| composition | volume of the unit cell [Å³], experimental |
|---|---|
| Na4Br2O (I4/mmm, Z = 2, diffraction) | 304.7 |
| NiTeO3 (Pnma, 20 atoms per cell, neutron powder diffraction) | 233.1 |